Measured properties

## NbReSi (orthorhombic FeSiTi-type, Ima2, Z = 12, 300 K, Ima2 setting, powder XRD)
Lab-measured results
unit-cell volume: 540.9 Å³, or 15.03 Å³ per atom

## RbBi2 (cubic MgCu2-type Laves phase, Fd-3m, Z = 8, time-of-flight neutron powder diffraction)
Lab-measured results
unit-cell volume: 880.9 Å³, or 36.70 Å³ per atom

## Zn2CuAu (Fm-3m, 16 atoms per cell, diffraction)
Lab-measured results
unit-cell volume: 228.1 Å³, or 14.26 Å³ per atom

## Ti3Pd (A15, Pm-3n, Z = 2)
Lab-measured results
unit-cell volume: 129.2 Å³, or 16.15 Å³ per atom

## ZnCl2 (β, P42/nmc, Z = 2)
Lab-measured results
unit-cell volume: 146.3 Å³, or 24.38 Å³ per atom

## SbH15C6S (P31c, 46 atoms per cell, 150 K, diffraction)
Lab-measured results
unit-cell volume: 468.2 Å³, or 10.18 Å³ per atom

## Ni2In3 (δ', D5_13, P-3m1, Z = 1)
Lab-measured results
unit-cell volume: 88.25 Å³, or 17.65 Å³ per atom

## FeBO3 (calcite type, R-3c, hexagonal axes, Z = 6, 673 K, X-ray powder diffraction)
Lab-measured results
unit-cell volume: 275.4 Å³, or 9.18 Å³ per atom

## BaRuO3 (4H, P63/mmc, 20 atoms per cell, ceramic)
Lab-measured results
unit-cell volume: 270.1 Å³, or 13.51 Å³ per atom

## InNi3 (Pm-3m, 4 atoms per cell, powder)
Lab-measured results
unit-cell volume: 52.73 Å³, or 13.18 Å³ per atom

## TaPt3 (Pmmn, 8 atoms per cell, diffraction)
Lab-measured results
unit-cell volume: 123.1 Å³, or 15.39 Å³ per atom

## Th3As4 (Th3P4 type, I-43d, 28 atoms per cell)
Lab-measured results
unit-cell volume: 691.5 Å³, or 24.70 Å³ per atom

## YH3 (LaF3 type (tysonite), P63/mmc, Z = 2)
Lab-measured results
unit-cell volume: 77.76 Å³, or 9.72 Å³ per atom

## Th2N2Te (I4/mmm, Z = 2, X-ray diffraction)
Lab-measured results
unit-cell volume: 218.1 Å³, or 21.81 Å³ per atom

## CuFeS2 (chalcopyrite, I-42d, 16 atoms per cell, powder, stoichiometric)
Lab-measured results
unit-cell volume: 290.9 Å³, or 18.18 Å³ per atom

## Ti3Al (D0_19, P63/mmc, Z = 2, powder, 25.5 at.% Al, X-ray diffraction)
Lab-measured results
unit-cell volume: 135.1 Å³, or 16.89 Å³ per atom